Calculated properties

Task: estimate the DFT (r2SCAN) result for hexagonal CaZnSi in P6₃/mmc.
Answer: resistivity at 300 K (a) 67 μΩ cm and resistivity at 300 K (c) 130 μΩ cm

Q: What does PBEsol+SOC give for rhombohedral Pt₃Sn₄ in R3̄m?
A: The resistivity at 300 K (a) is 13 μΩ cm and the resistivity at 300 K (c) is 31 μΩ cm.

Q: What does DFT-PBEsol give for Fe₂AlB₂ MAB phase?
A: The resistivity at 300 K (a) is 28 μΩ cm, the resistivity at 300 K (b) is 47 μΩ cm and the resistivity at 300 K (c) is 26 μΩ cm.
Experiment gives it a resistivity of 230 μΩ cm (polycrystal, 295 K).

Task: estimate the DFT (r2SCAN) result for tetragonal BaCu₂Sb₂ in P4/nmm.
Answer: resistivity at 300 K (a) 13 μΩ cm and resistivity at 300 K (c) 52 μΩ cm

Q: What does DFT (r2SCAN) give for tetragonal YAg₂Si₂ in I4/mmm?
A: The resistivity at 300 K (a) is 12 μΩ cm and the resistivity at 300 K (c) is 12 μΩ cm.

Task: estimate the DFT (r2SCAN) result for hexagonal HfPdGa in P6̄2c.
Answer: resistivity at 300 K (a) 640 μΩ cm and resistivity at 300 K (c) 94 μΩ cm

Task: estimate the DFT (r2SCAN) result for Y5RuCu4 in P4/mmm.
Answer: resistivity at 300 K (a) 25 μΩ cm and resistivity at 300 K (c) 29 μΩ cm

Task: estimate the DFT (r2SCAN) result for trigonal BaSi₂.
Answer: resistivity at 300 K (a) 28 μΩ cm and resistivity at 300 K (c) 48 μΩ cm

Q: What does DFT (r2SCAN) give for IrAl3 in P63/mmc?
A: The resistivity at 300 K (a) is 24 μΩ cm and the resistivity at 300 K (c) is 31 μΩ cm.

Task: estimate the DFT (r2SCAN) result for Pd2As in Cmc21.
Answer: resistivity at 300 K (a) 92 μΩ cm, resistivity at 300 K (b) 81 μΩ cm and resistivity at 300 K (c) 82 μΩ cm

Task: estimate the DFT (r2SCAN) result for Fe3AlSi2 in P4/mmm.
Answer: resistivity at 300 K (a) 8.2 μΩ cm and resistivity at 300 K (c) 9.0 μΩ cm

Q: What does DFT (r2SCAN) give for orthorhombic YAlC in Cmcm?
A: The resistivity at 300 K (a) is 32 μΩ cm, the resistivity at 300 K (b) is 29 μΩ cm and the resistivity at 300 K (c) is 14 μΩ cm.

Q: What does PBEsol+SOC give for tetragonal Pt₅PbSi in P4/mmm?
A: The resistivity at 300 K (a) is 38 μΩ cm and the resistivity at 300 K (c) is 25 μΩ cm.

Q: What does DFT (r2SCAN) give for rhombohedral TmAu₃Al₇ in R3̄c?
A: The resistivity at 300 K (a) is 14 μΩ cm and the resistivity at 300 K (c) is 42 μΩ cm.

Q: What does DFT (r2SCAN) give for tetragonal SrPdCuGe₂ in I4̄m2?
A: The resistivity at 300 K (a) is 28 μΩ cm and the resistivity at 300 K (c) is 17 μΩ cm.

Q: What does DFT (r2SCAN) give for orthorhombic YNi₄Al in Cmmm?
A: The resistivity at 300 K (a) is 13 μΩ cm, the resistivity at 300 K (b) is 14 μΩ cm and the resistivity at 300 K (c) is 12 μΩ cm.